Calculated properties

Q: What does r²SCAN + spin-orbit coupling give for holes in LiInP2O7 (P21) (remark: The holes are so heavy that they may hop rather than move in bands, which the calculation assumes)?
A: The thermoelectric power at 900 K and a carrier density of 1e+18 cm⁻³ is 848 μV K⁻¹, the thermoelectric power at 900 K and a carrier density of 1e+19 cm⁻³ is 649 μV K⁻¹, the thermoelectric power at 900 K and a carrier density of 1e+20 cm⁻³ is 451 μV K⁻¹ and the thermoelectric power at 900 K and a carrier density of 1e+21 cm⁻³ is 253 μV K⁻¹.

Q: What does LAK give for Pt5CuP (P4/mmm, no. 123) (+1.5% biaxial strain parallel to (001))?
A: The computed bandgap is 0.0 eV.

Q: What does DFT-r2SCAN give for PdPt8Al2 (C2/m, no. 12)?
A: The absorption cross section per particle volume (C_abs/V) for a small sphere immersed in water, 400 to 700 nm is 15 μm²/μm³ and the absorption cross section per particle volume (C_abs/V) for a small sphere immersed in water, 700 to 1350 nm is 3.0 μm²/μm³.

Q: What does r²SCAN+rVV10 give for the Sb2Te2Se/HfS2 vdW heterojunction?
A: The interfacial binding energy (Eb) is 14.36 meV/Å², the van der Waals gap is 3.485 Å and the interfacial dipole is -0.175 eV.

Experimentally, NiMnO3 (rhombohedral, R-3) has a band gap of 2.2 eV (nanostructure, UV-visible absorption).
Task: estimate the r²SCAN+U result for NiMnO3 (R3c).
Answer: computed smallest direct gap 1.26 eV

Q: What does DFT-r2SCAN give for PrSiP3 (Pna2_1, no. 33) (remark: 4f levels left out)?
A: The energy above the convex hull is 0.0 meV per atom and the crystallographic density Dx is 4.02 g/cm3.

Q: What does DFT-r2SCAN give for the (100) face of TaCo3 (I4/mmm, no. 139) (5.4 Å thick film)?
A: The ⟨dNN⟩ is 2.513 Å, the slab thickness between the outermost nuclei is 3.789 Å and the shortest interatomic distance is 2.475 Å.

Task: estimate the SOGGA result for Ti3AuIn2 (P4/mmm, no. 123).
Answer: bulk modulus B0 124 GPa

Q: What does DFT-r2SCAN give for LiOsF6 (R-3, no. 148) (remark: without LO-TO splitting)?
A: The highest-frequency Γ mode without LO–TO splitting is 690 cm⁻¹.

Q: What does DFT-r2SCAN give for HfPd5Ge (P4/mmm)?
A: The mean atomic volume is 16 Å^3/atom.

Q: What does DFT-PBEsol give for Bi(Sn) (next to 2 Ag, 6 Cu and 4 Ni) in Ni4AgCu4Sn3 (Cm, no. 8) (sublattice concentration 1/9)?
A: The density of electronic states g(E) within roughly 0.4 eV on either side of the Fermi level is 0.500 states/eV per atom.

Q: What does DFT-r2SCAN give for MgCu4Sb2 (P4/mmm, no. 123)?
A: The net magnetization is 0.0 μ_B/atom.

Task: estimate the DFT-r2SCAN result for ZrW2AlC2 (P6_3/mmc, no. 194).
Answer: crystallographic density Dx 10.79 g/cm3, ⟨dNN⟩ 2.269 Å, lattice parameter along the a axis 3.083 Å, lattice parameter c 19.07 Å and mean distance between the zirconium site and the 6 closest atoms 2.297 Å

Task: estimate the r²SCAN+rVV10 result for C12H12CdCl2N4 (P-1).
Answer: Cd-site Vzz -4.76 ×10²¹ V/m² and Cd quadrupolar asymmetry parameter ηQ 0.83

Task: estimate the r²SCAN+rVV10 result for C6H8N10S2Zn (P-1, no. 2).
Answer: C45 1.2 GPa, C46 2.5 GPa and C56 -0.7 GPa

Task: estimate the CHGNet 0.3.0 (machine-learned potential) result for β′-molybdic oxide (+2% biaxial (001) strain at constant perpendicular cell length) (remark: doubtful).
Answer: ΔE vs. the undeformed cell 5.058 meV per atom and mean in-plane normal stress in the tension-positive convention 2.733 GPa

Q: What does DFT-r2SCAN give for RbPb2YF8 (Pmmm)?
A: The density-of-states mass of conduction electrons is 0.58 m0, the electron effective density of states (Nc) at 300 K is 1.1e+19 cm^-3, the energy separation between the two lowest conduction bands is 0.66 eV, the mh* is 2.4 m0, the density of states effective mass of holes is 2.5 m0 and the effective density of states at the valence band edge at 300 K is 9.7e+19 cm^-3.

Task: estimate the DFT-HSE06 result for C26H26N2O3S (P1, no. 1).
Answer: computed bandgap 2.2 eV

Q: What does r²SCAN+rVV10 give for ordered MoTe1.5S0.5 (P3m1, no. 156)?
A: The electron mass m* in the basal (ab) plane is 0.57 m0.

Task: estimate the r²SCAN+rVV10 result for LiMgPdAgSb2 (Pmm2, no. 25).
Answer: polarization contrast in reflectance at 633 nm 4 points and red-green coordinate a* minus yellow-blue coordinate b* 39

Task: estimate the DFT-r2SCAN result for Pb2O3 (lead sesquioxide) (P2_1/c, no. 14).
Answer: hydrogenic donor binding energy 74.4 meV, orbit radius of a donor electron in the hydrogenic model 3.9 Å and static relative permittivity εr screening a point charge 25.6

Task: estimate the DFT-r2SCAN result for NbCo3In2 (P4/mmm, no. 123).
Answer: mean Bader effective charge QB of Nb 0.99 e, mean Bader effective charge QB of Co -0.47 e and mean Bader effective charge QB of In 0.21 e

Task: estimate the r²SCAN with HSE06 band edges result for Al(Zn) in Zn3BeSe4 (P-43m, no. 215) (at the allowed chemical potentials that minimize its formation energy) (remark: further charges may be stable).
Answer: E_form (EF at midgap) -0.05 eV

Task: estimate the DFT-HSE06 result for Os(Ta) in amorphous O0.7143Ta0.2857 (site-to-site average) (remark: this method missed its lab check; a learned potential made the glass).
Answer: vertical trap level above the valence band edge for q = +1 → 0 3.26 eV, +1 → 0 charge transition level below the conduction band bottom, atoms fixed in the relaxed structure of charge state +1 1.62 eV, vertical trap level above the valence band edge for q = 0 → +1 1.06 eV, 0 → +1 charge transition level below the conduction band bottom, atoms fixed in the relaxed structure of charge state 0 3.83 eV, vertical trap level above the valence band edge for q = 0 → -1 3.95 eV and 0 → -1 charge transition level below the conduction band bottom, atoms fixed in the relaxed structure of charge state 0 0.94 eV

Task: estimate the DFT-r2SCAN result for SrIrZn2 (Cmcm, no. 63).
Answer: ΔHf -0.4 eV/atom

As measured, TaN (P6/mmm) has a volume of 11.28 Å³/atom (diffraction).
Task: estimate the DFT-r2SCAN result for δ-TaN (Fm-3m).
Answer: mean atomic volume 11 Å^3/atom

Experimentally, unstrained TiRu (B2, Pm-3m) has a band gap of 0 eV (a metal, no gap).
Task: estimate the SCAN+rVV10 result for B2 TiRu (Pm-3m) (-1.5% uniaxial strain along [111], other dimensions held).
Answer: computed bandgap 0.0 eV

Q: What does DFT-PBEsol give for Ti3Mo2Cu (P4/mmm, no. 123)?
A: The ΔHf is -0.1 eV/atom.

Q: What does r²SCAN+U shifted to the HSE06 gap give for EuFeP2O7 (P-1, no. 2)?
A: The computed optical absorption onset relative to Eg is 0.01 eV, the photon energy at which the direct absorption coefficient reaches 10 μm⁻¹ is 2.32 eV, the linear absorption coefficient (direct transitions, 589 nm) is 0.00 per μm and the limiting efficiency of a 0.5-micrometre-thick solar cell based on the direct absorption spectrum is 15.2 %.

Task: estimate the r²SCAN with HSE06 band edges result for P(S) in arsenopyrite-type RuSbS (at the allowed chemical potentials that minimize its formation energy).
Answer: E_form (EF at midgap) 0.22 eV

Q: What does DFT-r2SCAN give for RbLiInF5 (C2/c, no. 15)?
A: The energy above the convex hull is 25 meV per atom, the cohesive energy (E_coh) is 4.12 eV/atom and the crystallographic density Dx is 3.82 g/cm3.

Task: estimate the DFT-r2SCAN result for Ra2Pb3O8 (C2/m, no. 12).
Answer: energy offset between the first and second valence bands 0.19 eV